At the r2SCAN meta-GGA level, monoclinic lithium orthoantimonate (space group P2/c, #13) shows a volume of 9 Å3/atom. Measurements on it find a volume of 9.49 Å³/atom (293 K, diffraction).
At the MS2 level, the (11-20) surface of PdSe (space group P63/mmc) (3.9 Å film) shows a density of states within about 0.2 eV of the Fermi energy of 0.883 states/eV per atom.
According to r2SCAN meta-GGA, tetragonal NbHfCN (space group P4/mmm, #123) has a density of states within about 0.2 eV of the Fermi energy of 0.352 states/eV per atom, a Fermi velocity averaged over the Fermi surface of 8.002 10⁵ m/s, a VRH shear modulus G of 188.0 GPa, a Hill-averaged Young's modulus of 464.2 GPa, a stiffness matrix element C11 of 558.0 GPa and a stiffness matrix element C12 of 214.2 GPa.
According to revPBE, GaAlCO (space group P3m1) (+3.6% uniaxial strain along [0001]) has a density of states within about 0.2 eV of the Fermi energy of 0.095 states/eV per atom, a strain energy per atom of 2.885 meV atom⁻¹ and a uniaxial normal stress (compression negative) of 1.912 GPa.
At the r2SCAN meta-GGA level, orthorhombic LuBi(BO$_{3}$)$_{2}$ (space group Pmn2$_{1}$, #31) shows a volume of 11 Å3/atom.
At the DFT (PBE) level, HfZrTiN3 (space group I4mm) (remark: doubtful: it includes the strain energy of another functional's geometry) shows a formation enthalpy of -1.9 eV per atom.
According to r2SCAN meta-GGA, double perovskite cesium sodium bismuth chloride has a volume of 32 Å3/atom. In the lab, it shows a volume of 31.87 Å³/atom (298 K, diffraction).
According to r2SCAN meta-GGA, Na4CaIn2 (space group C2/m) has a net magnetization of 0.0 μB per atom.
At the DFT (PBE) level, B₂Co₃Sm (space group P6/mmm, #191) (no spin) shows a density ρ of 8.67 g cm⁻³ and a density of states at the Fermi level of 0.55 per eV per atom.
According to DFT (PBE), D022 vanadium trialuminide (uniaxially strained by +4.5% along [110], zero transverse strain) has a Fermi velocity averaged over the Fermi surface of 2.028 10⁵ m/s.
According to DFT (PBEsol), trigonal ZnB₂N₂ (space group P3̄m1, #164) has a volume of 11 Å3/atom.
At the r2SCAN meta-GGA level, monoclinic lithium tetrafluoroaluminate (space group P2$_{1}$/c, #14) shows a G of 52.7 GPa and a modulus of elasticity of 128 GPa.
At the PET-OMAD-S (machine-learned potential) level, matlockite PbFCl shows a bulk elastic modulus of 54 GPa.
At the DFT (PBEsol) level, zinc-blende boron phosphide (space group F-43m, #216) ((001) biaxial strain, ε = +2.4%) shows a wavenumber of the lowest-lying optical phonon at the Brillouin zone centre (negative if imaginary) of 780.4 cm⁻¹, a mean phonon thermal conductivity κ$_{ph}$ at a temperature of 300 K of 396.4 W/(m K), a κ$_{L}$ perpendicular to c at 300 K of 397.0 W/(m K), a lattice contribution to the c-axis thermal conductivity at 300 K of 395.1 W/(m K) and a lattice thermal conductivity (κ$_{xx}$ + κ$_{yy}$ + κ$_{zz}$)/3 at 300 K with one isotope per element of 436.7 W/(m K). In experiments on unstrained BP (F-43m), the thermal conductivity is 490 W/(m K) (295 K, time-domain thermoreflectance) and the thermal conductivity is 350 W/(m K) (300 K). In experiments on unstrained BP (zincblende, F-43m), the thermal conductivity is 4.6 W/(cm K).
According to r2SCAN meta-GGA, tetragonal BaInO$_{2}$Cl (space group P4mm, #99) has an O p character of the valence band edge of 93 %.
According to r2SCAN meta-GGA, tetragonal BaIr$_{2}$GeSi (space group P4/nmm, #129) has a formation enthalpy of -0.8 eV per atom.
According to AM05, rhombohedral Y$_{2}$Sc$_{2}$InN$_{5}$ (space group R3m, #160) (-4.5% biaxial strain in (11-20), no Poisson relaxation) has a directional harmonic mean hole mass ⟨1/m$_{h}$*⟩⁻¹ of 0.407 mₑ, a strain energy per atom of 80.24 meV atom⁻¹ and an average in-plane normal stress (+ tensile, − compressive) of -24.86 GPa.
At the DFT (PBEsol) level, hexagonal Zr$_{2}$PN (space group P6$_{3}$/mmc, #194) shows a resistivity ρ at 300 K of 16 μΩ·cm.
According to r2SCAN+rVV10, orthorhombic K$_{2}$HgTe$_{2}$ (space group Ibam, #72) (remark: without LO-TO splitting) has a highest Γ-point phonon frequency of 141 cm⁻¹.
At the r2SCAN+rVV10 level, Cs2CoI4 (space group Pnma) shows a density ρ of 4.44 g cm⁻³, a signed distance to the hull of all other phases (positive above) of -12 meV atom⁻¹ and an atomisation energy per atom of 2.94 eV per atom.
According to MS2, tetragonal Hf$_{3}$SnO$_{8}$ (space group P-4m2, #115) has a calculated electronic band gap of 3.1 eV.
At the PET-OMAD-S (machine-learned potential) level, hexagonal Hf$_{3}$AlB$_{8}$ (space group P6/mmm, #191) shows a Debye temperature from elastic constants of 673.3 K.
At the r2SCAN meta-GGA level, orthorhombic Lu$_{3}$Ge$_{4}$ (space group Cmcm, #63) shows a density ρ of 9.37 g cm⁻³, a signed distance to the hull of all other phases (positive above) of -13 meV atom⁻¹, an atomisation energy per atom of 4.84 eV per atom and a density of states at the Fermi level of 0.25 per eV per atom.
At the linear response in PBEsol level, orthorhombic Ba$_{2}$Al$_{2}$GeSi (space group Pmm2, #25) shows an electron-phonon mass enhancement parameter λ of 1.09.